Calculated properties

Compound; Space group; Case; Theory; Remark; Result; observed
Ge6SSe2Te3; C2/m; -; DFT (LDA); doubtful: it includes the strain energy of another functional's geometry; E_f -0.16 eV/atom; -
Cs2Sc7CCl18; R-3; -; r2SCAN+rVV10; -; calculated total gap width in the non-metallic spin channel 2.88 eV; -
MgZn5S4Te2; Cm; in the CdZn5S4Te2 lattice; DFT-r2SCAN; -; "lowest ω_opt(Γ) (< 0 if imaginary) 47.40 cm⁻¹; direction-averaged optical dielectric constant 5.907; n_avg (long-wavelength limit, mean over directions) 2.430"; -
LiGeBO4; I-4; Ge vacancy defect, at the chemical potential limit most favorable to the defect; r2SCAN with HSE06 band edges; -; "formation energy at the VBM for charge state +4 0.95 eV; formation energy at the VBM for charge state +3 1.15 eV; formation energy at the VBM for charge state +2 2.10 eV; formation energy at the VBM for charge state +1 3.89 eV; formation energy at the VBM for charge state 0 6.12 eV; formation energy at the VBM for charge state -1 9.67 eV"; -
Ta2Mn3Sn; P63/mmc; -; DFT-r2SCAN; -; magnitude of the spin contribution to the manganese magnetic moment in the presence of SOC 2.99 μB; -
AlBN2; P-4m2; (110) in-plane biaxial strain of +3%; GLLB-SC; -; electron effective mass 0.45 m_e; -
MgPt2Ni; Cmmm; shear strain of +4.5% between the [010] and [100] directions; DFT-r2SCAN; -; lowest ω_opt(Γ) (< 0 if imaginary) 64.97 cm⁻¹; -
KLiBa2Ge4Te; P-42m; -; r2SCAN+rVV10; -; net magnetic moment μ 0.00 μB per atom; -
Cs2KInH6; Fm-3m; -; DFT-r2SCAN; -; "cesium 5p occupation number per atom 6.0; Cs 5p-band center vs. VBM (occupied states) -8.15 eV; potassium 3p occupation number per atom 6.0; K 3p-band center vs. VBM (occupied states) -13.41 eV; indium 5s occupation number per atom 0.9; In 5s-band center vs. VBM (occupied states) -5.46 eV"; -
La3CeO6; R-3; -; r2SCAN+U; -; "pressure coefficient of the band gap dE_g/dP -15.0 meV/GPa; calculated volume deformation potential of the band gap a_V 1.78 eV; calculated direct band gap deformation potential ∂E_g,dir/∂ln V 1.67 eV; d(log moment)/d(log volume) 0.05; bulk modulus B 119 GPa"; -
TaMo5; Cmmm; (001) in-plane biaxial strain of +1%; PET-OMAD-S (machine-learned potential); without LO-TO splitting; highest-frequency Γ mode without LO–TO splitting 252 cm⁻¹; -
Cs2Mg3SnP4; Cm; -; r2SCAN+rVV10; -; largest eigenvalue of κ_lat (r2SCAN, phonon BTE, T = 300 K) 3.63 W/m-K; -
Fr2KVF6; R-3m; -; r2SCAN+U; -; volume magnetization μ_0M 0.12 T; -
FrNbSe3; P63mc; -; r2SCAN+rVV10; -; "principal EFG component V_zz at the Se site 14.3 ×10²¹ V/m²; selenium electric field gradient (EFG) asymmetry parameter 0.55"; -
ScGa(BO3)2; R-3; electron transport; r2SCAN+SOC; -; "Seebeck coefficient α for a doping density of 1e+18/cm³ at 900 K -895 μV/K; Seebeck coefficient α for a doping density of 1e+19/cm³ at 900 K -697 μV/K; Seebeck coefficient α for a doping density of 1e+20/cm³ at 900 K -498 μV/K; Seebeck coefficient α for a doping density of 1e+21/cm³ at 900 K -301 μV/K"; -
YCoSb2; P4/nmm; -; DFT-r2SCAN; -; "C11 146 GPa; C12 57.1 GPa; C13 44.3 GPa; C33 122 GPa; C44 38.4 GPa; C66 55.6 GPa"; -
Ca3Ga2N4; C2/c; interstitial N, in the growth that favours it most; r2SCAN with HSE06 band edges; -; "formation energy at the VBM for charge state +3 1.89 eV; formation energy at the VBM for charge state +2 1.80 eV; formation energy at the VBM for charge state 0 2.78 eV; formation energy at the VBM for charge state -2 8.17 eV; formation energy at the VBM for charge state -3 11.59 eV"; -
Fm-3m Al(111) on Pm-3m ScPt3(111); -; -; r2SCAN+rVV10; -; "interfacial work of separation 4.30 J/m^2; shortest interatomic distance across the interface 2.56 Å; Φ(Al) − Φ(ScPt3) -0.820 eV"; -
Ta12CrAl5C6; P-62m; -; DFT-r2SCAN; -; net magnetic moment μ 0.00 μB per atom; -
Sr3Zn7Ga4; C2/m; -; DFT-r2SCAN; -; "real part ε_1 of the complex permittivity for 633 nm light -11; imaginary dielectric function ε_2(633 nm) 24"; -
magnesium metavanadate; C2/c; -; DFT-r2SCAN; -; "pressure coefficient of the band gap dE_g/dP -6.5 meV/GPa; calculated volume deformation potential of the band gap a_V 0.38 eV; calculated direct band gap deformation potential ∂E_g,dir/∂ln V 0.11 eV; bulk modulus B 59.0 GPa"; -
Cu2ZnSiSe3S; Cm; electron transport; r2SCAN+SOC; -; "largest ratio of power factor to scattering time at 300 K 4.1 ×10¹⁰ W/(m K² s); largest ratio of power factor to scattering time at 600 K 15 ×10¹⁰ W/(m K² s); largest ratio of power factor to scattering time at 900 K 32 ×10¹⁰ W/(m K² s)"; -
germanium monotelluride; R-3m; -; r2SCAN+rVV10; -; "Pugh's ratio B/G 1.38; longitudinal acoustic velocity 3.07 km s⁻¹; S-wave velocity V_S 1.87 km s⁻¹; Debye velocity 2.06 km s⁻¹; Debye temperature (Θ_D) 201 K; minimal lattice thermal conductivity (k_min) 0.41 W/m-K"; "GeTe (R3m): longitudinal speed of sound = 2.98 km/s (polycrystal, 300 K, resonant ultrasound), transverse speed of sound = 1.8 km/s (polycrystal, resonant ultrasound spectroscopy), mean speed of sound = 2.19 km/s (polycrystal, 295 K, ultrasonic pulse-echo); GeTe (rhombohedral, R3m): Debye temperature = 215.3 K (ceramic, 300 K, from elastic constants, derived from ultrasonic sound velocities)"
Y3Pd2Al4; C2/m; -; DFT-r2SCAN; -; "absorption cross section per unit volume of a small sphere in water from 400 to 700 nm 22 μm²/μm³; absorption cross section per unit volume of a small sphere in water from 700 to 1350 nm 4.4 μm²/μm³"; -
wurtzite BeSe; P63mc; Li on Be's site; r2SCAN with HSE06 band edges; further charges may be stable; "unpaired electron count at charge 0 1; unpaired electron count at charge -1 0.00"; -
gallium orthotantalate; Cmmm; p-type carriers; HSE06+SOC; -; "Seebeck coefficient α for a doping density of 1e+18/cm³ at 900 K 724 μV/K; Seebeck coefficient α for a doping density of 1e+19/cm³ at 900 K 526 μV/K; Seebeck coefficient α for a doping density of 1e+20/cm³ at 900 K 332 μV/K; Seebeck coefficient α for a doping density of 1e+21/cm³ at 900 K 165 μV/K"; -
Ta4Mo3Fe; Pmmm; -; DFT-r2SCAN; -; DOS at E_F with SOC 0.54 per eV per atom; -
Al2AsP; P-4m2; -; r2SCANh; -; "optical dielectric constant 7.48; frequency of the lowest-lying optic mode at the zone centre 132 cm⁻¹; frequency of the highest optical mode at the Γ point (LO–TO splitting included) 468 cm⁻¹"; -
bismuth trioxide; Pm; -; DFT-r2SCAN; -; "hole effective mass at 3° from the c axis 1.7 m_e; b-axis hole mass m_h,b 2.1 m_e; valence-band hole effective mass at an angle of 3° to the reciprocal axis a* 2.9 m_e"; -
C13H14BN3O; P1; -; r2SCAN+rVV10; -; "E above hull 272 meV/atom; cohesive energy E_c 4.97 eV/atom; ρ 1.29 g/cc"; -
Ba3Sr5; Cmmm; -; DFT-r2SCAN; -; bulk elastic modulus 10 GPa; -
Ba4Bi2O; P21/m; -; HSE06+SOC; -; "intrinsic conductivity per unit relaxation time (σ/τ) at T = 300 K 6.3e-06 ×10¹⁸ per Ω m s; intrinsic conductivity per unit relaxation time (σ/τ) at T = 600 K 0.0068 ×10¹⁸ per Ω m s; intrinsic conductivity per unit relaxation time (σ/τ) at T = 900 K 0.087 ×10¹⁸ per Ω m s"; -